Compound; Symmetry; System; Method; Remark; Result; expt.
Cs₃TlPb₂(CO₃)₂AtF₃; P6̄m2; -; hybrid DFT (HSE06); -; calculated band gap 3.15 eV; -
Cu₂NiSiO₄; P2/m; -; r²SCAN+U; -; "largest atomic moment 1.66 μB; magnetisation 0.00 T; lead of parallel spins over the best other order -7 meV per magnetic atom"; -
Zr₆IrSe₂; P6̄2m; -; DFT (r2SCAN); -; "absorption of a small sphere in water (400 to 700 nm) 14 μm²/μm³; absorption of a small sphere in water (700 to 1350 nm) 3.7 μm²/μm³"; -
Sc8Ru2Zn; Imm2; -; DFT (r2SCAN); -; resistivity times mean free path along worst axis 55.5 ×10⁻¹⁶ Ω m²; -
Rh₂IrCu; P4/mmm; -; DFT (r2SCAN); -; states at the Fermi level 0.77 per eV per atom; -
MgGa₂SnN₄; Pc; (0 1 0) facet; r²SCAN+rVV10; -; "surface semilocal ionisation energy 5.48 eV; surface semilocal electron affinity 3.70 eV"; -
C6H12MnN8O2; C2/c; -; r²SCAN+rVV10; -; net magnetic moment 0.00 μB per atom; -
Ag₈Ga₂Al₃; C2/m; -; DFT (r2SCAN); -; "electrons per atom (filled shells, Al 3p) 2.4; band centre from the Fermi level (filled shells, Al 3p) -4.05 eV"; -
C₇H₂₀ClO₂PSi₂; P1̄; -; r²SCAN+rVV10; -; "elastic constant (C11) 9.1 GPa; elastic constant (C12) 5.8 GPa; elastic constant (C13) 5.2 GPa; elastic constant (C22) 19.9 GPa; elastic constant (C23) 4.4 GPa; elastic constant (C33) 16.4 GPa"; -
CClN; I4mm; P = 4.5 GPa; BLYP+D3; -; volume 18.0 Å³ per atom; CClN (Pmmn) at ambient pressure: volume = 21.63 Å³/atom (diffraction)
Ca₃Co₂Ga₉; Immm; -; DFT (r2SCAN); -; "electrons per atom (filled shells, Co 3d) 7.9; band centre from the Fermi level (filled shells, Co 3d) -1.98 eV; electrons per atom (filled shells, Ga 4s) 1.1; band centre from the Fermi level (filled shells, Ga 4s) -6.76 eV; electrons per atom (filled shells, Ga 4p) 2.4; band centre from the Fermi level (filled shells, Ga 4p) -3.23 eV"; -
Ca3IrO5; C2/c; -; DFT (r2SCAN); -; volume 13.5 Å³ per atom; -
Sr₂MgPd₄As₃; P4̄m2; -; DFT (r2SCAN); -; "electrons per atom (filled shells, Pd 4d) 9.4; band centre from the Fermi level (filled shells, Pd 4d) -3.31 eV; electrons per atom (filled shells, As 4s) 1.7; band centre from the Fermi level (filled shells, As 4s) -11.47 eV; electrons per atom (filled shells, As 4p) 4.0; band centre from the Fermi level (filled shells, As 4p) -3.53 eV"; -
Ca₁₁Al₁₄O₃₂; C2; -; DFT (r2SCAN); -; "shear modulus 51.0 GPa; Young's modulus 130 GPa; Poisson ratio 0.28; density 2.56 g/cm³; hydrostatic bulk modulus 97.8 GPa; universal anisotropy index 0.03"; -
C₇H₅LaO₇S; P1̄; (0 1 0) facet, terminated by O over 2 H; r²SCAN+rVV10; -; tensile surface stress averaged over directions 0.5 N/m; -
Zr₅AlPb₂; I4/mcm; (1 1 0) facet, terminated by Zr₂Pb₂ over 2 Zr; DFT (r2SCAN); -; work function 4.10 eV; -
Ca₂MgIr₂; Immm; -; DFT (r2SCAN); -; Curie Weiss temperature 168 K; -
Im-3m K(100) on Fm-3m LaBi(100); -; -; r²SCAN+rVV10; -; "work of separation 0.43 J/m²; shortest distance across 3.48 Å; contact potential -1.60 eV"; -
Ba₄O₃; R3̄m; -; optB86b-vdW; -; formation energy -2.31 eV per atom; -
MnPtCr₂O₈; Cmmm; -; r²SCAN+U; -; "resistivity times mean free path along worst axis 57.8 ×10⁻¹⁶ Ω m²; spin polarisation of current 100 %"; -
C₁₅H₁₈O₇; P2₁; -; r²SCAN+rVV10 shifted to the HSE06 gap; -; "onset of direct absorption at 1 per μm 5.05 eV; calculated onset above band gap 0.01 eV; onset of direct absorption at 10 per μm 5.08 eV; direct absorption at 589 nm 0.00 per μm; efficiency of an ideal solar cell 0.5 μm thick by direct absorption 0.0 %"; -
Rb₂CaPaS₄; P2/m; -; r²SCAN+rVV10; -; "mean Bader charge (Rb) 0.80 e; mean Bader charge (Ca) 1.52 e; mean Bader charge (Pa) 2.24 e; mean Bader charge (S) -1.34 e"; -
Sr₂Pd₆SiB; R3̄m; -; DFT (r2SCAN); metallic, and in good metals electrons carry most of the heat; "bulk over shear modulus 3.24; longitudinal sound speed 4.51 km/s; transverse sound speed 2.11 km/s; mean sound speed 2.37 km/s; Debye temperature 269 K; minimum lattice thermal conductivity 0.70 W/(m K)"; -
Cs₂Rh₂NiS₄; Fmmm; (1 1 0) facet, 5.1 Å thick film; DFT (r2SCAN); -; largest spin moment on one atom 0.811 μB; -
Ti₃Mn₄Sb; Im3̄m; double counting: fixed, bands: pbesol, kelvin: 600; PBEsol+DMFT at 600 K with a fixed double counting; -; magnetic ions' share of the states at the poorer edge of the gap by DMFT, taken as 0 if there is no gap or a wide band sets it 0.00 %; -
Na₃BeAlSi₂O₈; P2₁2₁2; hole-type charge carriers; r²SCAN + spin-orbit coupling; -; "Seebeck coefficient at 300 K (doping 1e+18 per cm³) 806 μV/K; Seebeck coefficient at 300 K (doping 1e+19 per cm³) 607 μV/K; Seebeck coefficient at 300 K (doping 1e+20 per cm³) 408 μV/K; Seebeck coefficient at 300 K (doping 1e+21 per cm³) 205 μV/K"; -
amorphous Ge35Te65; -; -; r²SCAN+rVV10; a learned potential made the glass; "density 5.443 g/cm³; Young's modulus 24.405 GPa; mean coordination 2.737; mean bond length 2.684 Å; formation energy 0.056 eV/atom"; -
Ag₂Zn₂TeO₆; C2/m; conduction electrons; HSE06 + spin-orbit coupling; -; "highest power factor over relaxation time (300 K) 2.7 ×10¹⁰ W/(m K² s); highest power factor over relaxation time (600 K) 7.6 ×10¹⁰ W/(m K² s); highest power factor over relaxation time (900 K) 14 ×10¹⁰ W/(m K² s)"; -
Sc₄As₃Te; Cmmm; -; DFT (r2SCAN); -; "reflectance (450 nm) 39 %; reflectance (550 nm) 37 %; reflectance (633 nm) 36 %; reflectance (650 nm) 36 %"; -
Li₃CuGa₄S₈; P4̄; -; DFT (r2SCAN); -; calculated band gap 2.33 eV; -
Ba₃Sr₄O₇; Immm; -; DFT (r2SCAN); -; calculated band gap 2.87 eV; -
In₃Sb₂; P3̄m1; -; DFT (LDA); -; lowest optical phonon at the zone centre (negative if imaginary) 52.16 cm⁻¹; -